Simulation summary

CrVO4-type InVO4(001)/cubic InP(110) interface | r2SCAN+rVV10 with HSE06 band edges | valence offset (film less substrate) -2.09 eV | conduction offset (film less substrate) 1.18 eV
BaTa2O3(AsO4)2 (R-3m) | DFT (r2SCAN) | elastic constant (C11) 196 GPa | elastic constant (C12) 80.6 GPa | elastic constant (C13) 39.3 GPa | elastic constant (C33) 97.4 GPa | elastic constant (C44) 48.8 GPa | elastic constant (C14) 14.6 GPa
Fe2AlIrO6 (Pnnm) | r2SCAN, by a search for non-collinear orders | net moment with spins free to turn 0.00 μB per formula unit
Y3Bi5O12 (I-43m), at 300 K | DFT (r2SCAN) | frequency below which heat is carried (50%) 33 cm-1 | frequency below which heat is carried (90%) 166 cm-1
Tl2NiF4 (I4/mmm) | r2SCAN+U | distance to the next valence band of its spin 0.00 eV
bismuth trisulfide (Pnma) | HSE06+D3 | calculated least direct gap 1.92 eV | calculated band gap with spin-orbit coupling 1.38 eV | density 7.23 g/cm³ | energy above competing phases -90 meV/atom [experimental value: band gap 1.3 eV (direct), density 6.7 g/cm³; Bi2S3 (Pnma): smallest direct gap 1.7 eV (electrodeposited film)]
DyCoIn5 (P4/mmm) | DFT (r2SCAN) | permittivity at 633 nm (ε1) 10 | permittivity at 633 nm (ε2) 36
CuMg2WO6 (P2_1/c) | DFT (r2SCAN) | elastic constant (C46) -4.5 GPa
RbScGa2Cl6 (R3) | hybrid DFT (HSE06) | calculated band gap 3.94 eV
CaZrO3 (R-3) | SevenNet-0 (machine-learned potential) | bulk modulus 118 GPa [experimental value: CaZrO3 (Pnma): bulk modulus 154 GPa (high-pressure diffraction)]
TaMnGaC (P6_3mc) | DFT (r2SCAN) | permittivity at 633 nm (ε1) 6.1 | permittivity at 633 nm (ε2) 21
InxAl1−xAs (x = 0.75)/InxGa1−xAs (x = 0.75) heterostructure (substrate: In0.75Ga0.25As(001)) | HSE06+SOC | electron barrier from the first layer into the second -0.310 eV | hole barrier from the first layer into the second -0.119 eV | calculated first layer's gap 0.853 eV | calculated second layer's gap 0.423 eV
Si–Sb–Te glass (15 at.% Si, 48 at.% Sb and 37 at.% Te) | r2SCAN with HSE06's shift (remark: a learned potential made the glass; this method failed a lab check: Tauc gap, between like materials) | calculated Tauc gap 0.517 eV
GdV(PO4)2 (C2), at 600 K | r2SCAN+U | cubic forces at classical thermal displacements percent of harmonic 19 | four phonon percent of heat carrying phonons scattering 14 | tunnelling percent of conductivity 27
BaCa6O(AsO4)4 (R-3m) | r2SCAN shifted to the HSE06 gap | onset of direct absorption at 1 per μm 4.68 eV | calculated onset above band gap 0.14 eV | onset of direct absorption at 10 per μm 6.02 eV | direct absorption at 589 nm 0.00 per μm | efficiency of an ideal solar cell 0.5 μm thick by direct absorption 0.0 %
Rb2AgInF6 (Fm-3m) | DFT (LDA) (remark: without LO-TO splitting) | highest zone-center phonon 521 cm-1
rhodium sesquioxide(III) | Boltzmann equation in r2SCAN | share of the lattice thermal conductivity that is tunnelling between modes at 300 K by the Boltzmann equation in r2SCAN 1.34 % | ratio of the best direction's lattice thermal conductivity to the worst's at 300 K by the Boltzmann equation in r2SCAN 1.57 | lattice thermal conductivity in its worst direction at 300 K by the Boltzmann equation in r2SCAN 31.75 W/(m K) | mean width of the phonons, as a share of their frequency, at 300 K by the Boltzmann equation in r2SCAN 0.40 % | mean lattice thermal conductivity at 300 K by the Boltzmann equation in r2SCAN 41.17 W/(m K) | mean lattice thermal conductivity in r2SCAN at 300 K in grains of 20 nm 7.4 W/(m K)
PdRhF6 (P2_1/c) | hybrid DFT (HSE06) | electronic permittivity 4.83 | refractive index 2.20 | birefringence 0.226 | reflectance below the gap 0.140 | electronic polarisability 13.4 Å³ per formula unit
chalcopyrite-type CuPN2, S at the N position (S_N), host decomposition products as atomic reservoirs | r2SCAN with HSE06 band edges | formation energy with Fermi level in mid gap 3.13 eV
Ag7Au4Sb (C2/m) | DFT (r2SCAN) | states at the Fermi level per eV per atom of its element (Ag 4d) 0.043 | states at the Fermi level per eV per atom of its element (Au 5d) 0.070 | states at the Fermi level per eV per atom of its element (Sb 5s) 0.038 | states at the Fermi level per eV per atom of its element (Sb 5p) 0.56
MnPtF6 (10-11) (R-3), terminated by half a layer of Mn, with F beneath, from the bulk band edges | hybrid DFT (HSE06) | surface electron affinity 5.29 eV
Sn-In-Zn-O glass (cation ratio Sn:In:Zn = 67:24:9) | r2SCAN+rVV10 (remark: a learned potential made the glass; this method failed its lab check; its conductivities tend to be low) | Allen-Feldman thermal conductivity (600 K) 0.909 W/(m K)
PbMn2O6 (P-31m) | DFT (r2SCAN) (remark: not the ground state) | lowest optical phonon at the zone centre (negative if imaginary) 136.0 cm⁻¹
MnFe2CoBe8 (P-4m2) | DFT (r2SCAN) | largest atomic moment 2.71 μB | magnetisation 0.94 T | size of the spin polarisation at Fermi level 28 % | lead of parallel spins over the best other order 63 meV per magnetic atom
Fe2CoGe (F-43m), uniaxially strained by +2% along [001], zero transverse strain | DFT (r2SCAN) | calculated band gap 0.00 eV
Ba4PtO (C2/c) | r2SCAN+rVV10 | calculated band gap with spin-orbit coupling 0.00 eV
zinc tantalate (Pbcn), O self-interstitial (O_i) | r2SCAN with HSE06 band edges (remark: further charges may be stable) | unpaired electrons (charge +3) 1 | unpaired electrons (charge +1) 1 | unpaired electrons (charge 0) 0.00 | unpaired electrons (charge -2) 0.00
Na3Mg2WO6 (C2/m) | hybrid DFT (HSE06) | calculated least direct gap 1.86 eV
Ru3RhAl4 (Pmmm) | DFT (r2SCAN) | density of states within about 0.2 eV of the Fermi level 0.631 states/eV per atom
V4Zn2CN (P-3m1) | DFT (r2SCAN) | formation energy -0.60 eV/atom
tetragonal TaMoN(001)/NaCl-type LaBi(100) interface | r2SCAN+rVV10 | work of separation 1.09 J/m² | shortest distance across 2.67 Å | contact potential -1.24 eV
La2HfN2Se2 (I4/mmm), conduction-band electrons | r2SCAN+SOC (remark: The undoped crystal's own electrons and holes change the coefficient by 10 μV/K or more up to 10¹⁸ per cm³ at 900 K, and the second set's often at heavier doping and lower temperature too. Those values hang on the gap, and on giving electrons and holes the same relaxation time. r2SCAN usually makes a gap too narrow. HSE06 gives these bands a gap of 1.59 eV) | highest power factor over relaxation time (300 K) 7.6 ×10¹⁰ W/(m K² s) | highest power factor over relaxation time (600 K) 20 ×10¹⁰ W/(m K² s) | highest power factor over relaxation time (900 K) 39 ×10¹⁰ W/(m K² s)